First-principles data

Task: estimate the PET-OMAD-S (machine-learned potential) result for orthorhombic InS in Pnnm.
Answer: isotropically averaged linear thermal expansion coefficient (TEC) at room temperature 15.09 ×10⁻⁶ K⁻¹, mean Gruneisen parameter ⟨γ⟩ (300 K) 0.667, constant-pressure heat capacity at room temperature 47.00 J/(mol K) and entropy at 298.15 K 71.32 J/(mol K)
In experiments on it, the heat capacity is 48.1 J/(mol K) (298 K) and the standard entropy is 67 J/(mol K) (298.15 K).

Q: What does DFT-r2SCAN give for tetragonal HfH2?
A: The isotropically averaged linear thermal expansion coefficient (TEC) at room temperature is 5.616 ×10⁻⁶ K⁻¹, the mean Gruneisen parameter ⟨γ⟩ (300 K) is 1.382, the constant-pressure heat capacity at room temperature is 29.697 J/(mol K) and the entropy at 298.15 K is 40.56 J/(mol K).

Q: What does PET-OMAD-S (machine-learned potential) give for tetragonal CaWO4?
A: The isotropically averaged linear thermal expansion coefficient (TEC) at room temperature is 10.65 ×10⁻⁶ K⁻¹, the mean Gruneisen parameter ⟨γ⟩ (300 K) is 1.053, the constant-pressure heat capacity at room temperature is 115.14 J/(mol K) and the entropy at 298.15 K is 131.40 J/(mol K).
Experimentally, it has a linear thermal expansion coefficient of 14.1 10⁻⁶/K (scheelite, polycrystal, 298 to 1123 K, dilatometry), a Grüneisen parameter of 1.13 (tetragonal, 295 K, Hill average of measured adiabatic single-crystal elastic constants), a heat capacity of 116 J/(mol K) (scheelite, 292 to 323 K) and a standard entropy of 126.4 J/(mol K) (298.15 K, evaluated compilation).

Q: What does PET-OMAD-S (machine-learned potential) give for Ni3PtSi8 in Pm-3m?
A: The isotropically averaged linear thermal expansion coefficient (TEC) at room temperature is 10.24 ×10⁻⁶ K⁻¹, the mean Gruneisen parameter ⟨γ⟩ (300 K) is 1.766, the constant-pressure heat capacity at room temperature is 264.8 J/(mol K) and the entropy at 298.15 K is 280.1 J/(mol K).

Task: estimate the DFT-PBEsol result for CaCdF4 in P4/mmm.
Answer: isotropically averaged linear thermal expansion coefficient (TEC) at room temperature 17.96 ×10⁻⁶ K⁻¹, mean Gruneisen parameter ⟨γ⟩ (300 K) 1.897, constant-pressure heat capacity at room temperature 137.16 J/(mol K) and entropy at 298.15 K 152.70 J/(mol K)

Q: What does DFT-r2SCAN give for osbornite (TiN)?
A: The isotropically averaged linear thermal expansion coefficient (TEC) at room temperature is 6.564 ×10⁻⁶ K⁻¹, the mean Gruneisen parameter ⟨γ⟩ (300 K) is 1.799, the constant-pressure heat capacity at room temperature is 37.52 J/(mol K) and the entropy at 298.15 K is 29.98 J/(mol K).
Experimentally, TiN (Fm-3m) has a linear thermal expansion coefficient of 9.4 10⁻⁶/K (B1-NaCl), a heat capacity of 37.07 J/(mol K) (rock-salt, 298 K) and a standard entropy of 7.24 cal/(mol K) (298 K, nonstoichiometric compound).

Q: What does DFT-PBEsol give for Ba2CaB2O6 in R-3m (remark: doubtful: the cell is unstable against strain in DFT)?
A: The isotropically averaged linear thermal expansion coefficient (TEC) at room temperature is 11.08 ×10⁻⁶ K⁻¹, the mean Gruneisen parameter ⟨γ⟩ (300 K) is 1.193, the constant-pressure heat capacity at room temperature is 196.9 J/(mol K) and the entropy at 298.15 K is 236.5 J/(mol K).

Q: What does DFT-r2SCAN give for CaMg2NBi in P4/mmm?
A: The isotropically averaged linear thermal expansion coefficient (TEC) at room temperature is 14.69 ×10⁻⁶ K⁻¹, the mean Gruneisen parameter ⟨γ⟩ (300 K) is 1.635, the constant-pressure heat capacity at room temperature is 113.90 J/(mol K) and the entropy at 298.15 K is 143.40 J/(mol K).

Task: estimate the DFT-PBEsol result for B4AsP3 in P-43m.
Answer: isotropically averaged linear thermal expansion coefficient (TEC) at room temperature 3.155 ×10⁻⁶ K⁻¹, mean Gruneisen parameter ⟨γ⟩ (300 K) 0.727, constant-pressure heat capacity at room temperature 122.72 J/(mol K), entropy at 298.15 K 90.80 J/(mol K) and birefringence n_∥ − n_⊥ relative to the optic axis 0.000

Q: What does DFT-PBEsol give for Co3Al2Ga in P-3m1?
A: The isotropically averaged linear thermal expansion coefficient (TEC) at room temperature is 9.855 ×10⁻⁶ K⁻¹, the mean Gruneisen parameter ⟨γ⟩ (300 K) is 1.782, the constant-pressure heat capacity at room temperature is 135.90 J/(mol K) and the entropy at 298.15 K is 143.34 J/(mol K).

Task: estimate the PET-OMAD-S (machine-learned potential) result for ordered Mg0.5Zn0.5GeO3 in R3.
Answer: isotropically averaged linear thermal expansion coefficient (TEC) at room temperature 7.494 ×10⁻⁶ K⁻¹, mean Gruneisen parameter ⟨γ⟩ (300 K) 1.245, constant-pressure heat capacity at room temperature 92.75 J/(mol K) and entropy at 298.15 K 81.10 J/(mol K)

Task: estimate the PET-OMAD-S (machine-learned potential) result for rock-salt SrSe in Fm-3m.
Answer: isotropically averaged linear thermal expansion coefficient (TEC) at room temperature 18.06 ×10⁻⁶ K⁻¹, mean Gruneisen parameter ⟨γ⟩ (300 K) 1.673, constant-pressure heat capacity at room temperature 49.86 J/(mol K) and entropy at 298.15 K 82.18 J/(mol K)

Task: estimate the DFT-PBEsol result for trigonal BaSi2 in P-3m1.
Answer: isotropically averaged linear thermal expansion coefficient (TEC) at room temperature 10.38 ×10⁻⁶ K⁻¹, mean Gruneisen parameter ⟨γ⟩ (300 K) 1.122, constant-pressure heat capacity at room temperature 69.57 J/(mol K) and entropy at 298.15 K 94.44 J/(mol K)
As measured, BaSi2 (Pnma) has a linear thermal expansion coefficient of 8.2 10⁻⁶/K (293 to 923 K).

Task: estimate the PET-OMAD-S (machine-learned potential) result for RuAl2 in I4/mmm.
Answer: isotropically averaged linear thermal expansion coefficient (TEC) at room temperature 8.819 ×10⁻⁶ K⁻¹, mean Gruneisen parameter ⟨γ⟩ (300 K) 1.667, constant-pressure heat capacity at room temperature 65.88 J/(mol K) and entropy at 298.15 K 67.65 J/(mol K)
Experiment gives RuAl2 (orthorhombic TiSi2 type, Fddd) a heat capacity of 62.01 J/(mol K) (ceramic, 300 K, laser flash).

Q: What does DFT-r2SCAN give for calcite-type InBO3?
A: The isotropically averaged linear thermal expansion coefficient (TEC) at room temperature is 4.536 ×10⁻⁶ K⁻¹, the mean Gruneisen parameter ⟨γ⟩ (300 K) is 0.906, the constant-pressure heat capacity at room temperature is 79.70 J/(mol K) and the entropy at 298.15 K is 75.95 J/(mol K).

Task: estimate the DFT-PBEsol result for B2 InLa.
Answer: isotropically averaged linear thermal expansion coefficient (TEC) at room temperature 11.97 ×10⁻⁶ K⁻¹, mean Gruneisen parameter ⟨γ⟩ (300 K) 1.394, constant-pressure heat capacity at room temperature 50.66 J/(mol K) and entropy at 298.15 K 99.30 J/(mol K)